Simulation summary

According to r²SCAN, F$_{6}$GaLiPd (P$\bar{3}$1c) has a valence-band hole effective mass within the ab plane of 43 m0 and a hole effective mass along [001] of 39 m0.
At the r2SCAN+U level, CuMoO$_{4}$ (P2$_{1}$/c) shows a distance to the convex hull of 7 meV per atom and a density of 4.74 g/cm^3.
According to HSE, AlKO$_{4}$Sn (I$\bar{4}$) has a frequency of the lowest Γ-point optical mode (negative values denote imaginary frequencies) of 91.37 cm-1.
According to PET-OMat-S (machine-learned potential), L21 Mn$_{2}$SiV (7.5 GPa) has a frequency of the lowest Γ-point optical mode (negative values denote imaginary frequencies) of 259.3 cm-1.
At the r2SCAN+U level, BMnO$_{3}$ (P$\bar{1}$) shows a Curie temperature of 158 K, a magnetic transition temperature from mean-field theory (MFT) of 256 K, a Curie-Weiss temperature θ$_{CW}$ of 197 K, a magnon bandwidth of 73 meV, a stiffness constant D in the magnon dispersion E = Dq² of 55 meV Å² and an exchange constant A of 1.9 pJ/m.
At the r2SCAN+rVV10 level, C$_{17}$H$_{14}$O$_{4}$ (P$\bar{1}$) shows a ΔE(VB1–VB2) of 0.19 eV.
According to DD-RSH-CAM, a $\mathrm{Mg_{Lu}}$ center in Lu$_{2}$O$_{11}$Ti$_{4}$ (C2/c) has a (0/1+) level relative to the valence band maximum of 1.59 eV, a (0/1+) level's depth below the conduction band minimum of 4.42 eV, a (1−/0) level relative to the valence band maximum of 1.89 eV and a (1−/0) level's depth below the conduction band minimum of 4.11 eV.
According to HSE, the (01$\bar{1}$20) facet of Al$_{4}$As$_{4}$CdSe (R3m) (CdAl$_{4}$As$_{4}$-terminated, with Se beneath, from the bulk band edges) has a surface electron affinity (EA) of 3.40 eV.
According to HSE, BaSrSn (F-43m) has a computed electronic band gap of 0.73 eV.
At the r²SCAN level, PtSn (Pnma) shows a mean imaginary dielectric constant ε₂ due to interband transitions at wavelengths of 800 to 2500 nm of 29.
According to r2SCAN + spin-orbit coupling, electrons in the conduction band of MgSeO$_{3}$·2H$_{2}$O (P2$_{1}$/c) has a thermopower at 600 K for a doping level of 1e+18 cm⁻³ of -696 μV K⁻¹, a thermopower at 600 K for a doping level of 1e+19 cm⁻³ of -498 μV K⁻¹, a thermopower at 600 K for a doping level of 1e+20 cm⁻³ of -302 μV K⁻¹ and a thermopower at 600 K for a doping level of 1e+21 cm⁻³ of -123 μV K⁻¹.
At the r2SCAN+rVV10 level, amorphous Ge37Sb5Se58 (remark: a learned potential made the glass) shows an ε$_{∞}$ of 8.81 and an ε$_{s}$ of 15.3.
According to r²SCAN, Sr5InSi2 (I4/mcm) has an elastic constant C$_{11}$ of 58.2 GPa, an elastic constant C$_{12}$ of 17.0 GPa, an elastic constant C$_{13}$ of 19.7 GPa, an elastic constant C$_{33}$ of 46.1 GPa, an elastic constant C$_{44}$ of 18.6 GPa and an elastic constant C$_{66}$ of 29.4 GPa.
According to DSH, Mg6TiO8 (Fm-3m) has a computed electronic band gap of 7.73 eV.
According to r²SCAN, MgPbSnTe$_{3}$ (Imm2) has a frequency of the lowest Γ-point optical mode (negative values denote imaginary frequencies) of -40.46 cm-1.
At the HSE level, Cr$_{3}$KO$_{8}$ (C2/m) shows a max abs(m) in Cr atomic spheres of 2.36 μ_B.
At the r²SCAN level, In$_{3}$Sr$_{2}$Zn (Cm) shows an ε$_{2}$^inter(3 eV) of 14 and an ε$_{2}$^inter(5 eV) of 3.7.
At the GGA-PBEsol level, MgS$_{3}$TeZn$_{3}$ (P3m1) shows a direction-averaged hole mass m$_{h}$ (harmonic mean) of 0.288 m0, a G$_{Hill}$ of 25.31 GPa, a VRH-averaged elastic modulus E of 66.95 GPa, an elastic stiffness coefficient c$_{11}$ of 99.62 GPa and an elastic stiffness coefficient c$_{12}$ of 47.65 GPa.
At the r²SCAN level, ZrMoAl (Imma) shows a Zr-4d N(E$_{F}$) per eV per Zr atom of 1.23, a Mo-4d N(E$_{F}$) per eV per Mo atom of 0.85 and an Al-3p N(E$_{F}$) per eV per Al atom of 0.18.
According to HSE, As on Ge's site in orthorhombic GeS2 (Fdd2) (site 8a at 0 0 0) has a (0/1+) level relative to the valence band maximum of 1.74 eV, a (0/1+) level's depth below the conduction band minimum of 1.78 eV, a (1−/0) level relative to the valence band maximum of 2.06 eV and a (1−/0) level's depth below the conduction band minimum of 1.47 eV.
At the r²SCAN level, AlNTi (P6$_{3}$/mmc) (remark: the magnetic order is undecided) shows a largest site-resolved magnetic moment of 0.22 μ_B, a magnetization of 0.13 T, an abs(P(E$_{F}$)) of 25 % and a lowest energy among non-FM spin configurations, referenced to FM of 3 meV per magnetic atom.
At the r²SCAN level, AsCaRh (P$\bar{6}$2m) shows a Ca-site V$_{zz}$ of -0.88 ×10²¹ V/m², a Ca-site field-gradient asymmetry parameter of 0.66, an unsigned quadrupole coupling constant (QCC) of Ca of 0.871 MHz, a frequency of the uppermost Ca NQR line of 0.178 MHz, a Rh-site V$_{zz}$ of -2.65 ×10²¹ V/m² and a Rh-site field-gradient asymmetry parameter of 0.31.
According to r²SCAN, Sr2RhSn2 (C2/m) has a computed E$_{g}$ (with SOC) of 0.00 eV.
According to r²SCAN, Sr2CuRhO6 (I4/m) has a volume per atom of 12.0 Å3/atom.
At the r²SCAN level, KS$_{2}$Ti (R3m) shows a lightness (L*) of 51, a colour parameter a* of -2, a b* of -8 and a C* of 8.
According to HISS, AsCu$_{3}$S$_{4}$ (P$\bar{4}$3m) (+2% [110] uniaxial strain) (remark: doubtful) has a computed electronic band gap of 0.93 eV. In experiments on unstrained AsCu3S4 (Pmn21), the band gap is 1.24 eV.
According to GGA-PBEsol, Al$_{2}$MgSe$_{4}$ (I422) (remark: doubtful) has a direction-averaged optical dielectric constant of 8.128 and a direction-averaged n(0) of 2.851.
According to r2SCAN+D4, Ba2ZnH6 (P-3m1) (-1.2% biaxial strain in the (0001) plane) has a frequency of the lowest Γ-point optical mode (negative values denote imaginary frequencies) of 100.2 cm-1, a direction-averaged optical dielectric constant of 5.359, a direction-averaged n(0) of 2.315 and a n$_{e}$ − n$_{o}$ of -0.072.
At the r²SCAN level, IrMnNiTa (Pmmm) shows a magnetization M of 0.70 μB/atom.
At the diffusion Monte Carlo on cohesion (with LDA's fixed nodes) level, Br$_{2}$Ca$_{2}$S (R$\bar{3}$m) shows a cohesive energy E$_{coh}$ from diffusion quantum Monte Carlo of 4.31 eV atom⁻¹.
At the r2SCAN+U+rVV10 level, CrI$_{4}$Tl (C2/c) shows a distance to the convex hull of 87 meV per atom, a density of 4.73 g/cm^3 and a DFT+SOC formation energy of -0.495 eV atom⁻¹.
At the r2SCAN with HSE06 band edges level, a $\mathrm{Cu_{Cd}}$ center in stannite-type CdCu$_{2}$Se$_{4}$Sn shows a (1−/0) level relative to the valence band maximum of 0.04 eV and a (1−/0) level's depth below the conduction band minimum of 0.57 eV.